Computed values

According to GGA-PBE, NaHS [P2₁/m] has a V/N of 17.6 Å^3/atom. According to GGA-PBEsol, TlBiTe2 [R-3m] has a V/N of 33.8 Å^3/atom. At the r²SCAN level, Ca₃GeAs [Pm3̄m] shows a V/N of 32.7 Å^3/atom. According to r²SCAN, Li₅Ca₂Zr₃N₇ [R3m] has a V/N of 11.1 Å^3/atom. At the MACE-MPA-0 (machine-learned potential) level, Ta₃AsP₂ [Cm] shows a V/N of 16.1 Å^3/atom. According to GGA-PBEsol, ordered CdTe₀.₇₅Se₀.₂₅ [P4̄3m] has a V/N of 32.7 Å^3/atom. According to r²SCAN, Li₆Zn₅O₈ [F222] has a V/N of 10.2 Å^3/atom. According to MACE-MPA-0 (machine-learned potential), Ta₂Be [I4/mcm] has a V/N of 14.9 Å^3/atom. At the GGA-PBE level, Y₂Mg₇S₁₀ [P1̄] shows a V/N of 19.9 Å^3/atom. According to r2SCAN+rVV10, TlAgI₂ [I4/mcm] has a V/N of 32.9 Å^3/atom. Measurements on TlAgI2 (I4/mcm) find a volume of 33.30 Å³/atom (diffraction). According to r²SCAN, Ca₂PdTiO₆ [P2₁/m] has a V/N of 11.2 Å^3/atom. According to r²SCAN, HfMoC₂ [R3̄m] has a V/N of 11.3 Å^3/atom. At the GGA-PBE level, MnPCl8 [I-4] shows a V/N of 67.4 Å^3/atom. According to r²SCAN, TbNbO₄ [P2/c] has a V/N of 14.9 Å^3/atom. As measured, TbNbO4 (C2/c) has a volume of 12.99 Å³/atom (296 K, diffraction). At the GGA-PBE level, CaRu₄B₄ [P4₂/n] shows a V/N of 12.5 Å^3/atom. According to SevenNet-l3i5 (machine-learned potential), RbYS2 [R-3m] (-0.8% biaxial strain in the (0001) plane) has a V/N of 27.5 Å^3/atom. As measured, unstrained RbYS2 (R-3m) has a volume of 26.95 Å³/atom (302 K, diffraction). According to r2SCAN+rVV10, Tl₂Hg₃Se₃S [P1̄] has a V/N of 27.2 Å^3/atom. At the GGA-PBE level, Ca₃Bi [Pm3̄m] shows a V/N of 33.4 Å^3/atom. At the HSE level, Ba2PbWO6 [C2/m] shows a V/N of 16.1 Å^3/atom. According to HSEsol, LiIn3P2Te2 [P-4m2] has a V/N of 28.1 Å^3/atom. At the r²SCAN level, fluorite-type LuH₂ (+0.75% biaxial strain in the (001) plane) shows a V/N of 10.5 Å^3/atom. Experimentally, unstrained LuH2 (Fm-3m) has a volume of 10.62 Å³/atom (diffraction). At the PET-OMAD-S (machine-learned potential) level, rock-salt NbC [Fm-3m] (at 4 GPa) shows a V/N of 10.9 Å^3/atom. Experimentally, NbC (Fm-3m) at ambient pressure has a volume of 11.16 Å³/atom (diffraction). At the r2SCAN+rVV10 level, Tl₄(HAsO₄)₂·H₂O [C2] shows a V/N of 15.2 Å^3/atom. At the PET-OMAD-S (machine-learned potential) level, Ba [Im3̄m] shows a V/N of 58.1 Å^3/atom. Experiment gives it a volume of 62.50 Å³/atom (5 K, diffraction). According to r²SCAN, elpasolite Rb₂NaAlF₆ [Fm3̄m] has a V/N of 14.2 Å^3/atom. According to r²SCAN, ordered Ge₀.₂₅Si₀.₇₅ [P4̄m2] (-2.4% biaxial strain in the (001) plane) has a V/N of 20.1 Å^3/atom. At the r²SCAN level, δ-WN shows a V/N of 10.2 Å^3/atom. In experiments on it, the volume is 10.23 Å³/atom (diffraction). At the r²SCAN level, RbWPN₄ [P6₃] shows a V/N of 17.1 Å^3/atom. At the GGA-PBEsol level, Mg₂ZnO₃ [I4/mmm] (+2.25% biaxial strain in the (001) plane) shows a V/N of 9.8 Å^3/atom. At the r2SCAN+rVV10 level, ThTe2 [Immm] shows a V/N of 32.0 Å^3/atom. According to r²SCAN, LiNi2Sn [Fm-3m] has a V/N of 13.2 Å^3/atom. In the lab, LiNi2Sn (Fm-3m) shows a volume of 13.25 Å³/atom (diffraction). At the r2SCAN+rVV10 level, Be₃B [Cmcm] shows a V/N of 7.9 Å^3/atom.